How well do first-principles methods describe beta-Ga2O3 (C2/m)?

Electron mobility at 300 K. Calculations give 209 cm²/(V s) with AMSET (r2SCAN's bands fitted to HSE06's, with spin-orbit coupling). In the lab it is 182 cm²/(V s) (β), 184 cm²/(V s) (β), 80 cm²/(V s) (β, single crystal, undoped n-type, Verneuil-grown, reducing atmosphere, carriers of order 1e18 cm-3) and 150 cm²/(V s) (β).

Entropy at 300 K. Calculations give 85.95 J/(K mol Ga2O3) with r2SCAN meta-GGA, 91 J/(K mol Ga2O3) with PET-OMAD-S (machine-learned potential) and 89.95 J/(K mol Ga2O3) with GGA-PBEsol. In the lab it is 20.31 cal/(mol K) (standard entropy, β, 298 K), 20.23 cal/(mol K) (standard entropy, 298 K) and 84.6 J/(mol K) (standard entropy, 298 K).

Electronic dielectric constant. Calculations give 3.74 with r2SCAN with independent particles and r2SCAN's gap, on the r2SCAN structure, 4.08 with DFT-LDA, 3.759 with r2SCAN+D4, 3.46 with r2SCAN with independent particles and HSE06's gap, 3.773 with r2SCAN+D3(BJ)-ATM, 3.76 with r2SCAN+D3, 3.58 with HSE06 hybrid DFT, 4.122 with GGA-PBEsol, 3.47 with r2SCAN with independent particles and HSE06's gap, on the r2SCAN structure, 3.6 with r2SCANh, 4.24 with revPBE, 3.58 with PBE0, 4.22 with GGA-PBE and 3.77 with r2SCAN meta-GGA. Measurements give 3.7 (square of refractive index).

Lattice thermal conductivity at 300 K. Calculations give 17.52 W/(m K) with Boltzmann equation in r2SCAN, 16.4 W/(m K) with GGA-PBEsol, 16.35 W/(m K) with Boltzmann equation in the hybrid HSE06, by the Boltzmann equation in HSE06, 16.24 W/(m K) with Boltzmann equation in PBEsol, 13.92 W/(m K) with PET-OMat-S (machine-learned potential), 16.35 W/(m K) with Boltzmann equation in the hybrid HSE06, 16.5 W/(m K) with PET-MAD-S 1.6 (machine-learned potential), 8.96 W/(m K) with Slack's formula on r2SCAN's elastic constants, 15.56 W/(m K) with PET-OMAD-S (machine-learned potential) and 17.92 W/(m K) with r2SCAN meta-GGA. In the lab it is 21 W/(m K) (thermal conductivity, β) and 0.2 W/(cm K), or 20 W/(m K) (thermal conductivity, β).

Shear modulus. Calculations give 72.68 GPa with GGA-PBEsol, 65.5 GPa with BLYP, 72 GPa with AM05, 79.7 GPa with HSE06 hybrid DFT, 29.38 GPa with GFN1-xTB (tight binding), 67.3 GPa with rVV10, 68.8 GPa with GGA-PBE, 80 GPa with r2SCAN meta-GGA, 64.7 GPa with RPBE, 79.9 GPa with PBE0, 77.6 GPa with DFT-LDA, 81.6 GPa with HSE06+D3, 70.4 GPa with revPBE+D3 and 80 GPa with r2SCAN+rVV10. Experiment gives 88 GPa (β, 298 K, Voigt average of measured single-crystal stiffnesses) and 79.9 GPa (single crystal, resonant ultrasound spectroscopy).

Static dielectric constant. Calculations give 12.6 with revPBE, 11.2 with B3LYP, 10.6 with r2SCANh, 10.9 with r2SCAN+rVV10, 10.86 with r2SCAN+D4, 12.7 with RPBE, 12 with PBE+D3, 11.83 with GGA-PBEsol, 10.8 with PBE0, 10.8 with HSE06 hybrid DFT, 10.9 with r2SCAN meta-GGA, 11.4 with DFT-LDA, 10.5 with HSEsol and 12.3 with GGA-PBE. In the lab it is 10.2 (approximate value), 10 (β, monoclinic) and 9.93.